## In5Te6 (C2/m, no. 12)
optB88-vdW results
mean density of states in a window of roughly ±0.4 eV centred on EF: 0.306 states/eV per atom

## Fe3RhSb8 (P2/m)
PBEsol+DMFT results
largest paramagnetic-state d-shell local moment at long times: 0.607 μ_B
largest instantaneous d-shell moment m_inst: 1.740 μ_B

## Ti2Sn (P6_3/mmc, no. 194), at 12 GPa
vdW-DF3-opt2 results
atomic volume: 17 Å^3/atom
experiment: Ti2Sn (P63/mmc) at ambient pressure: volume 17.81 Å³/atom (diffraction)

## In6P3AsSb2 (P3m1, no. 156), -1.5% uniaxial strain along [1-100]
SG4 results
E(ε) − E(0): 1.122 meV per atom
uniaxial stress (tension positive): -0.912 GPa

## LaVN3 (P1, no. 1)
r2SCAN results
C44: 41.6 GPa
C55: 48.6 GPa
C66: 64.9 GPa
C14: -1.2 GPa
C15: 10.1 GPa
C16: 5.0 GPa

## Cu3TaTe2Se2 (Cmm2)
r²SCAN+rVV10 results
bulk modulus K: 40 GPa

## YC (C2/m, no. 12)
r2SCAN results
phonon-limited resistivity along the most conductive direction at room temperature: 45.70 μΩ-cm

## Hf2ZrZn9 (R-3m, no. 166)
r2SCAN results
G: 61.9 GPa
elastic modulus: 158 GPa
Poisson's ratio (μ): 0.28
ρ_calc: 9.15 g/cm3
K: 119 GPa
A^U: 0.11

## CrFeAs2 (Pnnm, no. 58)
r2SCAN results
ωp: 2.97 eV
Fermi velocity vF (rms): 3.33 ×10⁵ m/s
ρ0λ product: 22.5 ×10⁻¹⁶ Ω m²
lowest plasma frequency ωp: 2.50 eV
maximum plasma energy ħω_p: 3.19 eV
ρ0λ along the best axis: 20.1 ×10⁻¹⁶ Ω m²

## V2IrSi (Immm, no. 71)
r2SCAN results
ωp: 4.83 eV
Fermi velocity vF (rms): 4.67 ×10⁵ m/s
ρ0λ product: 10.7 ×10⁻¹⁶ Ω m²
lowest plasma frequency ωp: 3.04 eV
maximum plasma energy ħω_p: 5.82 eV
ρ0λ along the best axis: 7.84 ×10⁻¹⁶ Ω m²

## C15H15F2NO3 (P-1, no. 2)
r²SCAN+rVV10 results
atomic volume: 9 Å^3/atom

## rutile GeO2
SCAN results
median energy of optical excitations: 11.23 eV

## SnGeSi6 (P1)
PBEsol results
atomic volume: 22 Å^3/atom

## InV3O9 (C2/c)
r²SCAN+U, harmonic results
lowest optical phonon frequency at Γ from r2SCAN+U (negative if imaginary): 30 1/cm
ω_max(Γ) (r2SCAN+U, no LO-TO splitting): 1034 1/cm
lowest phonon frequency at cell-doubling wave vectors (r2SCAN+U, negative if imaginary): 15 1/cm
highest lattice vibrational frequency from r2SCAN with a Hubbard U correction: 1044 1/cm

## 2H-WSe2, vacancy-Mo pair (V_Se–Mo_W)
HSE06 results
ε(0/-1) − Ev: 0.93 eV
Ec − ε(0/-1): 0.52 eV

## Ba2MnMoO6 (P4/mmm, no. 123)
PBEsol results
mean density of states in a window of roughly ±0.2 eV centred on EF: 0.254 states/eV per atom
maximum site-projected spin moment: 3.048 μ_B
experiment: Ba2MnMoO6 (Fm-3m): ordered moment 3.87 μB (for Mn, 1.5 K, neutron powder diffraction)